DFT results

[DFT (r2SCAN)] lead hafnate in R3c: volume = 14.2 Å³ per atom [experiment: PbHfO3 (Pbam): volume 14.10 Å³/atom (100 K, diffraction)]
[PET-OMat-S (machine-learned potential)] Bi1 Br6 Cs2 In1 in Fm-3m, +1% biaxial strain in the (001) plane: volume = 43.9 Å³ per atom
[B3LYP] Y2O2(O2) in P3121: volume = 13.1 Å³ per atom [experiment: Y2O2(O2) (P21/c): volume 17.16 Å³/atom (diffraction)]
[DFT (r2SCAN)] Al3 Rh1 Ru2 in P4/mmm: volume = 13.2 Å³ per atom
[MACE-MPA-0 (machine-learned potential)] Ba1 Ca3 O4 in Cmmm: volume = 16.1 Å³ per atom
[PET-OMat-S (machine-learned potential)] antiperovskite Mg3NSb, at 2 GPa: volume = 16.4 Å³ per atom
[r²SCAN+U+rVV10] BiCoGeO5 in P-1: volume = 13.2 Å³ per atom
[DFT (r2SCAN)] Na1 O2 Ta1 in P-6m2: volume = 10.9 Å³ per atom
[r²SCAN+rVV10] Ag2 Cl6 K3 in I4/mmm: volume = 27.7 Å³ per atom
[SG4] Hf2AlSi2 in Immm: volume = 16.4 Å³ per atom
[r²SCAN+rVV10] Cl3 Fr1 Pb1 in P4/mbm: volume = 35.3 Å³ per atom
[DFT (r2SCAN)] Ir4 P3 Ti1 Y2 in P-4m2: volume = 16.4 Å³ per atom
[DFT (r2SCAN)] Ca1 H8 Mg2 Mn1 in P-3m1: volume = 9.1 Å³ per atom
[vdW-DF2] Pd4 Rh1 Zn5 in P4/mmm, +3% uniaxial strain along [001]: volume = 15.8 Å³ per atom
[PET-OMat-S (machine-learned potential)] Ca8 Rh1 in Fm-3m: volume = 38.5 Å³ per atom
[rev-vdW-DF2] hexagonal boron nitride: volume = 8.9 Å³ per atom [experiment: volume 9.04 Å³/atom (diffraction)]